First-principles data

[r2SCAN meta-GGA] monoclinic La₃Mg₂Co₂ [C2/m]: electric field gradient (EFG) Vzz at magnesium nuclei = 0.99 ×10²¹ V/m², EFG asymmetry parameter η at the Mg site = 0.93, unsigned quadrupole coupling constant (QCC) of Mg = 4.76 MHz, highest pure quadrupole resonance frequency of magnesium = 1.27 MHz, electric field gradient (EFG) Vzz at cobalt nuclei = -3.44 ×10²¹ V/m², EFG asymmetry parameter η at the Co site = 0.74
[r2SCAN meta-GGA] tetragonal BaAuGa₂Ge [P4mm]: per-atom electron population of the occupied Ga(4p) states = 2.3, gallium 4p band centre (filled states only, Fermi level at zero) = -3.00 eV, per-atom electron population of the occupied Ge(4s) states = 1.6, germanium 4s band centre (filled states only, Fermi level at zero) = -8.07 eV, per-atom electron population of the occupied Ge(4p) states = 2.9, germanium 4p band centre (filled states only, Fermi level at zero) = -3.05 eV
[r2SCAN meta-GGA] tetragonal Y₂IrAgC [P4/mmm] (remark: metallic, and in good metals electrons carry most of the heat): B/G ratio = 1.96, compressional wave velocity = 4.96 km/s, transverse speed of sound = 2.74 km/s, average sound speed v_avg = 3.05 km/s, Debye temperature TD = 338 K, minimum lattice thermal conductivity κ_min = 0.81 W/(m K)
[r2SCAN meta-GGA] orthorhombic MgFe₂B₄ [Immm]: ⟨ε2^inter⟩ (800–2500 nm) = 34
[r2SCAN meta-GGA] orthorhombic Sc₄AsS₃ [Cmmm]: ⟨ε2^inter⟩ (800–2500 nm) = 3.9
[r2SCAN meta-GGA] orthorhombic TbCd₃ [Cmcm]: mean atomic volume = 23.3 Å3/atom; vs experiment: volume 23.16 Å³/atom (diffraction)
[PBEsol+DMFT at 600 K with a fixed double counting] orthorhombic Li₂FeN₂ [Ibam], double counting: fixed, bands: pbesol, kelvin: 600: percentage of magnetic-ion-derived states at the poorer edge of the DMFT gap Eg, reported as 0 if Eg is zero or set by a wide band = 0.00 %
[r2SCAN+D3(BJ)] monoclinic Al₂Se₃S₂ [Cm]: directionally averaged hole effective mass (harmonic mean) = 0.427 m_e
[r2SCAN meta-GGA] tetragonal CsSrBi [P4/nmm]: calculated direct band gap = 1.30 eV
[r2SCAN+rVV10] AuAl₂(111)/1L-PtSe₂ junction: unrelaxed work of separation W_sep = 0.916 J m⁻², vertical distance between the monolayer and the surface = 2.35 angstrom, contact work function = 4.50 eV
[r2SCAN with HSE06 band edges] trigonal AlSnSbO₆ [P3̄1c], Ga-on-Sn substitution, at the defect's most favorable μ limit (remark: further charges may be stable): formation energy with the Fermi level at midgap = 1.72 eV
[r2SCAN shifted to the HSE06 gap] orthorhombic LiCuVO₄: refractive index in the long-wavelength limit = 2.11, ε∞ = 4.45, index of refraction n for 589 nm light = 2.17, Δn (long-wavelength limit) = 0.164, birefringence (λ = 589 nm) = 0.186, Abbe's number = 24
[HSE06 hybrid DFT] NbNi2, (001) film, about 11 Å thick (on the ordered crystal's own axes), with Ti for the outermost Nb: E_vac − EF = 4.16 eV
[r2SCAN with spin–orbit coupling] tetragonal Ga₂TeSe₄ [I4/m]: intrinsic Seebeck coefficient along the a axis at 900 K = -540 μV/K, intrinsic Seebeck coefficient along the c axis at 900 K = -192 μV/K
[r2SCAN meta-GGA] YSc4Al5 [P4/mmm]: 450 nm reflectance = 55 %, 550 nm reflectance = 60 %, 633 nm reflectance = 61 %, 650 nm reflectance = 61 %
[r2SCAN meta-GGA] tetragonal Zr₂CrIr₂CuAl₂ [P4̄m2]: 450 nm reflectance = 45 %, 550 nm reflectance = 47 %, 633 nm reflectance = 48 %, 650 nm reflectance = 48 %
[r2SCAN+rVV10] P-4m2 Ga2AsP(112) [zincblende (110)] on P-4m2 CdZnTe2(100) [zincblende (110)]: work of separation W_sep = 0.44 J m⁻², shortest nearest-neighbour distance across the interface = 2.50 angstrom, interface dipole Δ = 0.15 eV
[PET-MAD-S 1.6+D3(BJ) (machine-learned potential)] CrVO4-type InVO₄, -0.75% (100) biaxial strain: mean atomic volume = 13.3 Å3/atom; vs experiment: unstrained InVO4 (Cmcm): volume 13.53 Å³/atom (diffraction)
[r2SCAN with spin–orbit coupling] tetragonal Zn₂GeSiAs₄ [I4̄2m] (remark: The undoped crystal's own electrons and holes change the coefficient by 10 μV/K or more up to 10¹⁹ per cm³ at 300 K, up to 10²⁰ at 600 K and up to 10²⁰ at 900 K, and the second set's often at heavier doping and lower temperature too. Those values, of which some even have their sign reversed, hang on the overlap, and on giving electrons and holes the same relaxation time. r2SCAN can close a real gap. HSE06 gives these bands a gap of 0.35 eV): intrinsic carrier concentration ni at T = 300 K = 4.1e+18 cm⁻³, intrinsic carrier concentration ni at T = 600 K = 1.4e+19 cm⁻³, intrinsic carrier concentration ni at T = 900 K = 3.2e+19 cm⁻³
[r2SCAN meta-GGA] trigonal CdZnSeS [P3m1]: hole effective mass mh* in the (001) plane = 0.77 m_e, mh* along c = 2.8 m_e
[r2SCAN+rVV10 with HSE06 band edges] Pm-3m RuAl(100) on Fm-3m KCl(100) (remark: this method failed a lab check: a barrier's change between two metals on one substrate): electron barrier height = 1.74 eV, hole barrier height = 4.85 eV
[HISS] trigonal BaInAlGe₂ [P3m1]: calculated band-gap energy = 0.00 eV
[HISS] trigonal MnNiPdO₆ [P312]: net spin moment = 0.33 Bohr magnetons per atom
[r2SCAN+U] monoclinic Ca₂LaMoO₆ [P2₁/c]: mean net atomic charge of Ca from Bader analysis = 1.59 e, mean net atomic charge of La from Bader analysis = 2.11 e, mean net atomic charge of Mo from Bader analysis = 2.67 e, mean net atomic charge of O from Bader analysis = -1.33 e